Simulation summary

At the a learned potential, harmonic, at constant volume, on a structure that the potential relaxed and DFT didn't level, Ag₂BaO₄ in Fmmm shows a constant-volume heat capacity CV at 298 K (MLIP, harmonic approximation) of 140.0 J/(mol K). According to PBEsol, harmonic, NbBe₂B₂ in I4/mmm has a ratio of upper to lower edge frequency of the lowest phonon band gap (PBEsol, 1 if no gap) of 1.54, an E_ZPE from PBEsol phonons of 90.6 meV per atom, a vibrational entropy at 298 K (PBEsol) of 56.5 J/(mol K) and a constant-volume heat capacity at 298 K (PBEsol, harmonic approximation) of 79.5 J/(mol K). At the r²SCAN, harmonic level, Ca4PtO6 in R-3c (element: Ca) shows a first phonon band gap edge ratio from r2SCAN (upper/lower, 1 when there is no gap) of 1.07, a phonon zero-point energy computed with the r2SCAN functional of 58.7 meV per atom, a DFT (r2SCAN) vibrational entropy at T = 298 K of 227 J/(mol K), an average vibrational frequency of Ca (r2SCAN) of 220 cm^-1, a Ca-sublattice mean force constant at the r2SCAN level of 131 N/m and a r2SCAN rms vibrational amplitude of Ca per Cartesian direction at 0 K of 0.0472 angstrom. According to PBEsol, harmonic, LaB₆ in Pm3̄m (element: La) has a ratio of upper to lower edge frequency of the lowest phonon band gap (PBEsol, 1 if no gap) of 1.66, an E_ZPE from PBEsol phonons of 111.9 meV per atom, a vibrational entropy at 298 K (PBEsol) of 81.9 J/(mol K), a constant-volume heat capacity at 298 K (PBEsol, harmonic approximation) of 95.2 J/(mol K), an average La vibrational frequency (PBEsol) of 103 cm^-1 and a La RMS thermal displacement per Cartesian direction at 298 K from PBEsol of 0.072 angstrom. In the lab, it shows a standard entropy of 83.16 J/(mol K) (298 K) and a heat capacity of 96.9 J/(mol K) (298.15 K). At the PET-OMAD-S (machine-learned potential) level, chalcopyrite CuGaTe₂ shows a directionally averaged linear coefficient of thermal expansion (CTE) at 300 K of 8.459 ppm/K, a Grüneisen parameter at 300 K of 0.912, a heat capacity Cp at 300 K of 96.60 J/(mol K) and a third-law entropy at 298.15 K of 164.08 J/(mol K). As measured, it has a linear thermal expansion coefficient of 6.9 10⁻⁶/K. At the PET-OMAD-S (machine-learned potential) level, tetragonal rutile SnO₂ (started as rutile) shows a lowest Γ-point phonon frequency excluding acoustic modes (imaginary reported as negative) of 54.52 cm^-1, a directionally averaged linear coefficient of thermal expansion (CTE) at 300 K of 3.718 ppm/K, an in-plane (⊥ c) coefficient of linear thermal expansion at 300 K of 4.153 ppm/K, an αc at 300 K of 2.850 ppm/K, a Grüneisen parameter at 300 K of 0.772 and a heat capacity Cp at 300 K of 56.85 J/(mol K). In the lab, it shows a linear thermal expansion coefficient of 4.32 10⁻⁶/K (tetragonal), a linear thermal expansion coefficient of 4.3 10⁻⁶/K (in the basal plane, 300 to 680 K), a linear thermal expansion coefficient of 3.7 10⁻⁶/K (along c, 295 K), a Grüneisen parameter of 0.88 and a heat capacity of 52.6 J/(mol K) (cassiterite, 298.15 K). According to PET-OMAD-S (machine-learned potential), hexagonal diamond (C) has a lowest Γ-point phonon frequency excluding acoustic modes (imaginary reported as negative) of 497.4 cm^-1, a directionally averaged linear coefficient of thermal expansion (CTE) at 300 K of 1.053 ppm/K, an in-plane (⊥ c) coefficient of linear thermal expansion at 300 K of 0.966 ppm/K, an αc at 300 K of 1.227 ppm/K, a Grüneisen parameter at 300 K of 0.694 and a heat capacity Cp at 300 K of 6.636 J/(mol K). In the lab, C (diamond, Fd-3m) shows a Grüneisen parameter of 1.1 (298 K, from expansion) and a heat capacity of 6.113 J/(mol K) (298 K). In the lab, C (graphite, P63/mmc) shows a linear thermal expansion coefficient of 1 10⁻⁶/K (in the basal plane, mean coefficient) and a linear thermal expansion coefficient of 26 10⁻⁶/K (along c, 291 K). In the lab, C (phase not stated) shows a linear thermal expansion coefficient of 1 10⁻⁶/K. At the PBEsol level, frankdicksonite (BaF₂) shows a lowest Γ-point phonon frequency excluding acoustic modes (imaginary reported as negative) of 182.0 cm^-1, a directionally averaged linear coefficient of thermal expansion (CTE) at 300 K of 18.13 ppm/K, a Grüneisen parameter at 300 K of 1.698, a heat capacity Cp at 300 K of 71.67 J/(mol K) and a third-law entropy at 298.15 K of 95.46 J/(mol K). As measured, it has a Grüneisen parameter of 1.8, a heat capacity of 71.21 J/(mol K) (fluorite, 298 K) and a standard entropy of 96.4 J/(mol K) (298 K). At the PBEsol, harmonic, at constant volume level, SrPd3Zn2 in P6/mmm (at: L) shows a constant-volume heat capacity at 298 K (PBEsol, harmonic approximation) of 143.4 J/(mol K). According to a learned potential, quasi-harmonic to first order, at constant pressure, on a structure that the potential relaxed and DFT didn't, Dy₃Rh₂PdBi₃ in P6̄2m has a molar heat capacity Cp at 300 K using a machine-learning force field of 225.9 J/(mol K). According to PBEsol, Cu3Au-type AuAg₃ has a lowest Γ-point phonon frequency excluding acoustic modes (imaginary reported as negative) of 104.0 cm^-1, a directionally averaged linear coefficient of thermal expansion (CTE) at 300 K of 15.79 ppm/K, a Grüneisen parameter at 300 K of 2.567, a heat capacity Cp at 300 K of 101.48 J/(mol K) and a third-law entropy at 298.15 K of 169.92 J/(mol K). According to a learned potential, harmonic, at constant volume, on a structure that the potential relaxed and DFT didn't, Zr₅TiTc₄ in P4/mmm has a constant-volume heat capacity CV at 298 K (MLIP, harmonic approximation) of 237 J/(mol K).